{"compound": "CdZn₇Se₈", "space_group": "#216", "system": "Fe_{Zn}, 24g (0.0, 0.25, 0.25), in the defect's most favourable growth limit", "method": "r2SCAN with HSE06 band edges", "formation energy in the +1 charge state with the Fermi level at the valence band maximum [eV]": -0.45, "formation energy in the 0 charge state with the Fermi level at the valence band maximum [eV]": 0.29, "formation energy in the -1 charge state with the Fermi level at the valence band maximum [eV]": 2.67}
{"compound": "CdMnGe", "space_group": "#129", "system": "lattice fixed to that of CdMnSi", "method": "PBEsol", "magnetic moment [μB/atom]": 0.00}
{"compound": "Cs₂TlUBr₆", "space_group": "#59", "method": "r2SCAN+U", "size of the spin moment per uranium atom with spin-orbit interaction included [μ_B]": 2.66, "total spin magnetic moment with spin-orbit coupling [μB per formula unit]": 2.90}
{"compound": "ThTe", "space_group": "#221", "measured": "bulk modulus 102 GPa (high-pressure X-ray diffraction)", "method": "the RPA on the bulk modulus (on r2SCAN's orbitals)", "random phase approximation (RPA) bulk modulus B [GPa]": 97}
{"compound": "MoO₂(OH)₂·H₂O", "space_group": "#7", "measured": "MoO3(H2O)2 (sidwillite, P21/c): density 3.124 g/cm³", "method": "r2SCAN+rVV10", "convex hull distance ΔE_hull [meV/atom]": 50, "cohesion energy [eV atom⁻¹]": 4.39, "density [g cm⁻³]": 3.03}
{"compound": "rhombohedral BaCeO₃", "system": "hole-type charge carriers", "method": "r2SCAN + SOC", "maximum power factor per unit relaxation time (PF/τ) for Seebeck magnitudes ≥ 100 μV/K at 300 K [×10¹⁰ W/(m K² s)]": 10}
{"compound": "Cs₃ScAs₂", "space_group": "#72", "method": "HSE06", "calculated minimum direct band gap [eV]": 1.27, "calculated band gap in the presence of spin-orbit coupling [eV]": 1.27}
{"compound": "ScHCl", "space_group": "#166", "system": "Lu_{Sc}, 1 out of 8", "method": "HSE06+D3(BJ)", "density of electronic states g(E) within roughly 0.4 eV on either side of the Fermi level [states/eV per atom]": 0.173}
{"compound": "ScPt2Ga", "space_group": "I4/mmm", "method": "vdW-DF-cx", "cell volume per atom [Å³ per atom]": 15.8}
{"compound": "MgSc2Sn2", "space_group": "P4/mbm", "system": "(100) surface, 3.7 Å film", "method": "r2SCAN+rVV10", "density of electronic states g(E) within roughly 0.2 eV on either side of the Fermi level [states/eV per atom]": 1.164}
{"compound": "CrAlSe₃", "space_group": "#11", "system": "2D slab, 2 ML", "method": "rVV10", "energy of cleavage [J/m²]": 0.32}
{"compound": "C₂₀H₁₆N₂O₈", "space_group": "#2", "method": "r2SCAN+rVV10", "average electron effective mass [m₀]": 3.50}